hexagonal intermetallic DyCuCd (P6̄2m, no. 189)
functional: DFT (r2SCAN)
formation energy from the elements: -0.34 eV/atom

C15 Laves phase BaPd₂
functional: r2SCAN+SOC
remark: The undoped crystal's own electrons and holes change the coefficient by 10 μV/K or more up to 10²⁰ per cm³ at 300 K, up to 10²⁰ at 600 K and up to 10²¹ at 900 K, and the second set's often at heavier doping and lower temperature too. Those values, of which some even have their sign reversed, hang on the overlap, and on giving electrons and holes the same relaxation time. HSE06 gives these bands no gap
S_undoped(300 K): -28 μV K⁻¹
S_undoped(600 K): -43 μV K⁻¹
S_undoped(900 K): -47 μV K⁻¹

orthorhombic BaTiMnSb₂O (Pmmm, no. 47)
functional: DFT (r2SCAN)
V/N: 23.0 Å³/atom

monoclinic ordered Hg₀.₅Zn₀.₅S (Cm, no. 8)
functional: DFT (r2SCAN)
compression modulus: 68 GPa

trigonal intermetallic Ag₄CuIn (P3m1, no. 156), (112̄0) surface plane, d_slab = 8.8 Å
functional: DFT (r2SCAN)
workfunction: 4.11 eV

HfAs2O7 (P21/c), Cl on O's site, site 4e at 0.4 0.22 0.91
functional: hybrid DFT (HSE06)
(+1/−1) thermodynamic transition level above the valence band edge: 3.37 eV
(+1/−1) thermodynamic transition level below the conduction band edge: 2.87 eV

Ni₃Ge₀.₇₅Ga₀.₂₅ (Pm3̄m, no. 221), randomly mixed alloy
functional: DFT (r2SCAN)
formation energy from the elements: -0.25 eV/atom

chalcopyrite MgSiAs2 (I-42d), holes
functional: r2SCAN+SOC
largest ratio of power factor to scattering time at 300 K: 16 ×10¹⁰ W/(m K² s)
largest ratio of power factor to scattering time at 600 K: 42 ×10¹⁰ W/(m K² s)
largest ratio of power factor to scattering time at 900 K: 59 ×10¹⁰ W/(m K² s)

Sc4Ru3Al (R-3m)
functional: DFT (r2SCAN)
density of states at the Fermi energy: 0.49 per eV per atom

γ-gallium
functional: DFT (r2SCAN)
plasma frequency: 5.77 eV
root-mean-square Fermi velocity: 8.68 ×10⁵ m/s
product of resistivity and mean free path: 14.0 ×10⁻¹⁶ Ω m²
minimum plasma frequency: 4.38 eV
largest principal plasma frequency: 7.58 eV
ρλ product along the best axis: 9.16 ×10⁻¹⁶ Ω m²

orthorhombic Ti₃GeO (Cmcm, no. 63)
functional: DFT (r2SCAN)
per-atom electron population of the occupied O(2p) states: 4.9
occupied O 2p band centre relative to E_F: -7.51 eV

orthorhombic Zr₄O (zirconium oxide) (Cmce, no. 64)
functional: DFT (r2SCAN)
single-crystal elastic constant C11: 232 GPa
single-crystal elastic constant C12: 83.1 GPa
single-crystal elastic constant C13: 90.0 GPa
single-crystal elastic constant C22: 218 GPa
single-crystal elastic constant C23: 59.0 GPa
single-crystal elastic constant C33: 206 GPa

cubic intermetallic Sc₂OsIr (Fm3̄m, no. 225)
functional: DFT (r2SCAN)
V/N: 16.4 Å³/atom

monoclinic Rb₂Ba₂NpO₆ (rubidium barium neptunium oxide) (C2/m, no. 12)
functional: r2SCAN+U
size of the spin moment per neptunium atom with spin-orbit interaction included: 0.99 μ_B
total m_s (with SOC): 0.95 μB per formula unit

monoclinic Ba₄Rh₃C₅ (barium rhodium carbide) (C2/m, no. 12)
functional: DFT (r2SCAN)
L* (CIELAB colour): 68
a* coordinate in CIELAB color space: -5
b* coordinate in CIELAB colour space: 1
C*_ab: 5

CdGeN2 (Pna21), C on N's site, site 4a at 0.11 0.16 0.42
functional: r2SCAN with HSE06 band edges
unpaired-spin count for q = +3: 0.00
unpaired-spin count for q = +1: 2
unpaired-spin count for q = 0: 1
unpaired-spin count for q = -1: 0.00

Sc6O6SeS2 (P-31m)
functional: r2SCAN-L
electron band mass: 0.83 m_0

tetragonal BaMgBiF (barium magnesium bismuth fluoride) (P4/nmm, no. 129)
functional: AK13
calculated min. direct gap: 2.001 eV
expt.: band gap = 0.9 eV (LaOAgS-type (1111) tetragonal, powder, diffuse reflectance)

rhombohedral Mg₂YAsO₆ (R3, no. 146)
functional: DFT-PBEsol
remark: doubtful: two programs disagree under PBEsol
hole effective mass (harmonic mean over directions): 3.467 m_0

Ge2P2S6 (Pc), holes
functional: HSE06+SOC
thermopower at 600 K for a doping level of 1e+18 cm⁻³: 700 μV K⁻¹
thermopower at 600 K for a doping level of 1e+19 cm⁻³: 502 μV K⁻¹
thermopower at 600 K for a doping level of 1e+20 cm⁻³: 308 μV K⁻¹
thermopower at 600 K for a doping level of 1e+21 cm⁻³: 130 μV K⁻¹

rhombohedral Ba₃Rh(BO₃)₃ (R3̄, no. 148)
functional: DFT (r2SCAN)
conduction-band effective mass parallel to the ab plane: 15 m_0
effective electron mass in the c direction: 2.5 m_0

cubic antiperovskite Na₃OCl, point defect Hᵢ, at the allowed chemical potentials that minimize its formation energy
functional: r2SCAN with HSE06 band edges
formation energy with the Fermi level at midgap: 0.00 eV

orthorhombic WCrO₄ (tungsten chromium oxide) (Cmmm, no. 65), point defect Bi_W, 1 of 4 replaced
functional: r2SCAN+rVV10
remark: not the ground state; doubtful: the cells may differ in a second way, such as a distortion that only some of them made, so their differences needn't come from the stated change
energy of substitution: 3.30 eV

ruthenium aluminide (100) (Pm3̄m)/molybdenum digermanide (001) (Pnma) junction
functional: r2SCAN+rVV10
W_sep: 5.65 J m-2
shortest distance across the interface: 2.37 angstrom
ΔΦ (RuAl relative to MoGe₂): 0.15 eV